DFT results

Task: estimate the HSE06 result for Ce4O4Se4Ti (C2/m).
Answer: computed band gap Eg 0.79 eV

Task: estimate the r2SCAN result for NiAuZn (I4mm).
Answer: mean atoms-in-molecules (AIM) charge on Ni 0.01 e, mean atoms-in-molecules (AIM) charge on Au -0.40 e and mean atoms-in-molecules (AIM) charge on Zn 0.39 e

Q: What does r2SCAN+U give for CoO8SnTa2 (P-42_1m) (remark: without LO-TO splitting)?
A: The highest phonon wavenumber at q = 0 (without LO–TO splitting) is 888 cm-1.

Q: What does r2SCAN+U give for FeO8P2Te (P-1)?
A: The 45 component of the elastic stiffness tensor in Voigt notation is -4.5 GPa, the 46 component of the elastic stiffness tensor in Voigt notation is -3.1 GPa and the 56 component of the elastic stiffness tensor in Voigt notation is -1.5 GPa.

Task: estimate the r2SCAN+SOC result for InMnNi6 (P4/mmm).
Answer: total magnetic moment per atom 0.81 μ_B/atom

Task: estimate the r2SCAN+rVV10 result for AuHg2InS4 (I-42m).
Answer: Re(ε) at 633 nm 8.8 and imaginary part of the dielectric constant at a wavelength of 633 nm 4.3

Experimentally, NiO4W (P2/c) has a smallest direct gap of 3.0 eV (nanostructure, UV-Vis-NIR absorbance).
Task: estimate the AM05 result for NiO4W (P2/c).
Answer: computed direct gap Eg^dir 0.89 eV

Task: estimate the MS2 result for KNaMgTe2 (I-4m2).
Answer: enthalpy of formation -0.97 eV atom⁻¹

Q: What does HSE06 with r2SCAN's spin-orbit shift give for the WTe2/MoSSe vdW heterojunction?
A: The computed Eg(MoSSe) is 1.94 eV and the computed Eg(WTe2) is 1.14 eV.

Task: estimate the r2SCAN result for BaPd2AsP (I4/mmm).
Answer: Fermi-level density of states 0.32 per eV per atom

Q: What does PET-OMat-S+D3(BJ) (machine-learned potential) give for F (I4/m) (at 1 GPa)?
A: The lowest ω_opt(Γ) (< 0 if imaginary) is -30.28 cm-1.

Q: What does PBEsol give for IrPt10Rh (C2/m) (+4.5% biaxial strain in the (001) plane, other dimensions held)?
A: The lowest ω_opt(Γ) (< 0 if imaginary) is 67.56 cm-1.

Task: estimate the r2SCAN result for FeMnO4Y (P2_1/c).
Answer: cell volume per atom 12.6 Å^3/atom

Task: estimate the r2SCAN+rVV10 with HSE06 band edges result for an aluminum substitutional on germanium in GeK4Se4 (P-43n) (site 6c at 0.25 0.5 0, in the growth that favours it most).
Answer: formation energy for EF in the middle of the band gap 0.07 eV

In experiments on TiCo3 (Pm-3m), the volume is 11.80 Å³/atom (diffraction).
Q: What does LDA give for TiCo3 (I4/mmm) (compare: mixture)?
A: The V0 (LDA) is 10.70 Å^3/atom, the LDA-calculated formation enthalpy ΔHf at 0 K is -0.251 eV atom⁻¹ and the highest LDA on-site magnetic moment is 0.00 μB.

Task: estimate the r2SCAN result for Ba4LuO8Sb (Cmmm).
Answer: Sb 5s orbital occupancy per atom 0.7, DOS-weighted average of E − E_VBM over occupied Sb 5s states -7.96 eV, Sb 5p orbital occupancy per atom 1.1, DOS-weighted average of E − E_VBM over occupied Sb 5p states -4.70 eV, O 2p orbital occupancy per atom 5.2 and DOS-weighted average of E − E_VBM over occupied O 2p states -1.96 eV

Q: What does r2SCAN+rVV10 give for CuAuSn2Se4 (Fmm2)?
A: The abs. cross section per particle volume (small sphere in water, 400–700 nm) is 16 μm²/μm³ and the abs. cross section per particle volume (small sphere in water, 700–1350 nm) is 5.8 μm²/μm³.

Task: estimate the r2SCAN result for Zr2TiN3 (Immm).
Answer: modulus of elasticity in shear 161 GPa, E 402 GPa, Poisson's ratio (μ) 0.25, density 6.68 g/cm3, modulus of hydrostatic compression 265 GPa and universal anisotropy index A^U 0.24

Task: estimate the HSE06 result for Co on Al's site in amorphous Zr2Al2O7 (mean over sites) (remark: this method missed its lab check; a learned potential made the glass; only 3 of 6 sites gave a value).
Answer: ε_vert(0→+1) − E_VBM 0.24 eV and Ec − E_vert(0→+1) 5.05 eV

Task: estimate the r2SCAN+rVV10 shifted to the HSE06 gap result for CdS4SnTl2 (I-42m).
Answer: zero-frequency electronic refractive index 2.70, ε∞ 7.29, real refractive index (589 nm) 2.97, Δn (long-wavelength limit) 0.133, birefringence Δn at 589 nm 0.116 and direct absorption edge (α = 1 μm⁻¹) 2.76 eV

Q: What does r2SCAN give for Cs3F8MgRb3 (R-3m)?
A: The hole effective mass in the ab plane is 8.5 mₑ and the hole effective mass along [001] is 3.5 mₑ.

Task: estimate the r2SCAN result for DyP2Pt8 (C2/m).
Answer: cell volume per atom 16.2 Å^3/atom

When Ni2Si (Pnma) is measured, the work function is 4.94 eV.
Q: What does r2SCAN give for a (0001)-oriented surface of theta-Ni2Si (P6_3/mmc) (outermost layer a half-occupied layer of Ni, subsurface NiSi)?
A: The E_vac − EF is 4.45 eV.

Q: What does r2SCAN+rVV10 shifted to the HSE06 gap give for C6H8BaO10S2 (P-1)?
A: The direct absorption edge (α = 1 μm⁻¹) is 4.39 eV, the computed absorption edge offset above Eg is 0.06 eV, the direct absorption edge (α = 10 μm⁻¹) is 4.57 eV, the direct absorption coefficient at 589 nm is 0.00 per μm and the photovoltaic efficiency limit of a 0.5 μm film from direct optical transitions is 0.0 %.

Q: What does optB88-vdW give for GeMgTe2 (R-3m)?
A: The lowest ω_opt(Γ) (< 0 if imaginary) is 55.98 cm-1.

Q: What does r2SCAN+rVV10 shifted to the HSE06 gap give for Cl2I4Rb2Th (C2/m)?
A: The refractive index n for 589 nm light polarised at 48° to the c axis is 1.90, the n (λ = 589 nm, E at 40° to a) is 2.00 and the refractive index along the b axis at 589 nm is 2.03.

Q: What does r2SCAN with HSE06 band edges give for a calcium vacancy in cubic antiperovskite Ca3GeO (in the growth that favours it most)?
A: The E_f(q = 0, EF = E_VBM) is 0.63 eV, the E_f(q = -1, EF = E_VBM) is 0.64 eV and the E_f(q = -2, EF = E_VBM) is 0.65 eV.

Task: estimate the HSE06 result for Ag2Cd2LaSb4Sc (P3m1).
Answer: cell volume per atom 26.9 Å^3/atom

Task: estimate the MS0 result for Na3PTe4 (Pmn2_1).
Answer: electron effective mass m* 0.96 mₑ

Q: What does GW (G0W0 from r2SCAN) give for Nd2O2Te (I4/mmm) (remark: 4f levels left out)?
A: The computed direct gap Eg^dir is 3.66 eV, the quasiparticle residue at the top of the valence band is 0.80, the quasiparticle renormalization factor Z at the CBM is 0.80, the computed fundamental gap including spin–orbit effects is 2.87 eV and the computed lowest direct energy gap with spin–orbit effects is 3.39 eV.

Task: estimate the r2SCAN result for Au3Co2NiO6 (C2/m) (remark: not the ground state).
Answer: enthalpy of formation -0.89 eV atom⁻¹

Task: estimate the HSEsol result for Sr2MgHfO5 (Ima2).
Answer: enthalpy of formation -3.19 eV atom⁻¹